Calculated properties

Crystal, Symmetry, Case, Method, Result, experimental value
Lu7Pd2Te2, Imm2, -, r2SCAN, L* value 73; CIE 1976 a* coordinate 2; CIE b* 12; CIELAB chroma C* 12, -
CaLa₂Sb₂, P4/mbm, -, r2SCAN+rVV10, Ca 3d contribution to N(E_F) in states per eV per Ca atom 0.21; La 5d contribution to N(E_F) in states per eV per La atom 0.43; La 4f contribution to N(E_F) in states per eV per La atom 0.045; Sb 5s contribution to N(E_F) in states per eV per Sb atom 0.003; Sb 5p contribution to N(E_F) in states per eV per Sb atom 0.049, -
CaGe₂O₅ (010) [P1̄]/BiOCl (001) [P4/nmm], -, -, r2SCAN+rVV10, ideal work of separation 0.487 J/m²; minimum atom–atom distance between film and substrate 2.28 Å; interface dipole barrier -0.648 eV, -
U₂TiS₅, Pnma, -, r2SCAN, U spin moment magnitude (with SOC) 2.28 μ_B; Ti spin moment magnitude (with SOC) 0.45 μ_B; net μ_spin (SOC) 5.75 μB per formula unit, -
CaPd₆Bi, Cmmm, "chemically ordered, P4/mmm", r2SCAN, unit-cell parameter a 5.811 Å; unit-cell parameter b 5.811 Å; c-axis length 8.113 Å; mass density 10.76 g/cm^3; mean NN distance 2.870 Å, -
elpasolite Na₂LiAlH₆, -, -, r2SCAN with spin–orbit coupling, spin splitting of the valence band 0.00 meV; linear spin-splitting coefficient for holes 0.00 eV Å; spin splitting of the conduction band 0.00 meV; spin-splitting parameter α of the conduction band 0.00 eV Å, -
Ba₃V₁.₈Nb₀.₂O₈, R3̄m, random solid solution, r2SCAN, average nearest-neighbor distance d(V–O) 1.71 Å; average nearest-neighbor distance d(Nb–O) 1.84 Å, -
Ni₇Ge, P6̄m2, -, r2SCAN, avg. Bader vol. (Ni) 10.6 Å³; avg. Bader vol. (Ge) 12.3 Å³, -
Y₂Cu₄Zn₃Al, P4̄m2, -, r2SCAN, C_abs/V of a small sphere in water (400–700 nm) 32 μm²/μm³; C_abs/V of a small sphere in water (700–1350 nm) 2.6 μm²/μm³, -
CaIrSi (001) surface, P4/nmm, -, PBEsol, work function φ 2.51 eV, -
Ta₄IrCu₃Al₄, Amm2, under 10 GPa pressure, LDA, D(E) averaged from about 0.4 eV below to about 0.4 eV above E_F 0.568 states/eV per atom, -
ordered Ga₀.₂₅Al₀.₇₅P, P4̄3m, missing Al atom (v(Al)), HSE06, ZPL (h⁺ capture at q = -2) 1.31 eV; reorganisation energy λ for hole capture by a centre of charge -2 0.25 eV; average phonon energy for hole capture in charge state -2 29 meV; peak emission energy E_em for hole capture at charge -2 (if radiative) 1.06 eV, -
ScTiIr₂, P4/mmm, -, r2SCAN, enthalpy of formation -1.05 eV per atom, -
MnNiP, P4/nmm, -, PBEsol, C13 139.8 GPa; C33 408.9 GPa; C44 88.73 GPa; maximum site-projected spin moment 2.031 μ_B; ν_H 0.301; longitudinal wave speed c_L in a polycrystal 6.846 km/s, -
Ti₂V₂Al₃, Cmmm, -, r2SCAN, free-carrier plasma energy without interband screening 3.71 eV; smallest principal Drude plasma energy ħω_p 2.49 eV; lowest plasmon energy 17.28 eV; solar absorptance at zero transmittance 41 %; daylight transmittance of a 10 nm film 21 %; width of the energy range where the principal components of Re ε differ in sign 0.00 eV, -
CeCrS₃, Pnma, T/K = 600, r2SCAN, cutoff frequency for 50% of the phonon heat transport 62 cm^-1; cutoff frequency for 90% of the phonon heat transport 176 cm^-1, -
Cs₂RbCa₂Cl₇, I4/mmm, -, r2SCAN+rVV10, mean Bader charge on cesium atoms 0.87 e; mean Bader charge on rubidium atoms 0.90 e; mean Bader charge on calcium atoms 1.58 e; mean Bader charge on chlorine atoms -0.83 e, -
Ba₄Ti₃O₁₀, Fmm2, "O interstitial (Oᵢ), in the growth regime where the defect forms most readily", r2SCAN with HSE06 band edges, defect formation energy at the valence band maximum (q = -2) 6.48 eV, -
Sc₆Ni₁₆Ga₇, Fm3̄m, -, r2SCAN, per-atom electron population of the occupied Ga(4p) states 2.8; occupied Ga 4p band center relative to the Fermi level -3.56 eV, -
RbCuC₂, P4₂/mmc, -, PBEsol, volume per atom 24.5 Å³/atom, volume 25.13 Å³/atom (diffraction)
Mg₂AuSn (110) surface, P4/mmm, t_film = 9.2 Å, HSE03+SOC, calculated E_gap 0.00 eV, -
Ta3NbRu4, I4/mmm, -1.6% uniaxial strain along [110], revTPSS, D(E) averaged from about 0.2 eV below to about 0.2 eV above E_F 0.805 states/eV per atom, -
La₃Pd₃Au₂, P6̄2m, -, r2SCAN, C11 125 GPa; C12 76.1 GPa; C13 65.0 GPa; C33 130 GPa; C44 31.5 GPa, -
CoNi₂Rh, I4/mmm, -, r2SCAN with spin–orbit coupling, Co orbital magnetic moment (spin quantization axis along c) 0.092 μ_B; Ni orbital magnetic moment (spin quantization axis along c) 0.055 μ_B; m_orb(Co) for M ∥ a 0.075 μ_B; m_orb(Ni) for M ∥ a 0.044 μ_B, -
Ca₂ZnBiAs, P2₁/m, -, r2SCAN+rVV10 and r2SCAN, dimensionless Fröhlich coupling strength for electrons 0.718; binding energy of the electron polaron 16 meV; m*_pol (electron) 0.75 mₑ; hole Fröhlich coupling constant 0.397; E_b (hole polaron) 9.0 meV; polaron effective mass m_p* (holes) 0.13 mₑ, -
NbW3Fe8, P3m1, -, r2SCAN, Nb 4d contribution to N(E_F) in states per eV per Nb atom 0.68; W 5d contribution to N(E_F) in states per eV per W atom 0.59; Fe 3d contribution to N(E_F) in states per eV per Fe atom 0.46, -
Ag₂MgSnS₄ (001) surface, P4̄2m, -, r2SCAN, VBM depth below vacuum 5.52 eV, -
Cu₂SnS₃, Cc, under 9 GPa pressure, PBEsol, calculated E_gap 0.00 eV, -
MgNbOsGa, F-43m, -, r2SCAN, avg. Bader vol. (Mg) 5.1 Å³; avg. Bader vol. (Nb) 15.6 Å³; avg. Bader vol. (Os) 25.1 Å³; avg. Bader vol. (Ga) 15.8 Å³, -
LaMg5Ga2, Immm, -, r2SCAN, unscreened plasma frequency 3.89 eV; root-mean-square Fermi velocity 6.12 ×10⁵ m/s; product of resistivity and mean free path 21.0 ×10⁻¹⁶ Ω m²; lowest free-carrier plasma energy 3.61 eV; Drude plasma energy (maximum over directions) 4.20 eV; product of bulk resistivity and mean free path (ρ_0λ) along the optimal axis 19.9 ×10⁻¹⁶ Ω m², -
VCrFeGe, F4̄3m, -, r2SCAN, imaginary dielectric function ε_2 (interband only) at 3 eV 34; imaginary dielectric function ε_2 (interband only) at 5 eV 11, -
Mn₂Te₂S, R3̄m, -, r2SCAN+rVV10, M_tot (monolayer) 8.06 μB per formula unit; monolayer thickness between outermost atomic centers 6.36 Å; monolayer strain on release from the crystal -0.4 %; bulk interlayer spacing 9.78 Å; closest interlayer contact distance 4.06 Å, -